DFT results

[the RPA on the volume (on r²SCAN's orbitals)] rhombohedral Sb2Te3 (R-3m): V0 (RPA) = 32.27 Å³ per atom [measured: volume = 31.24 Å³/atom (diffraction)]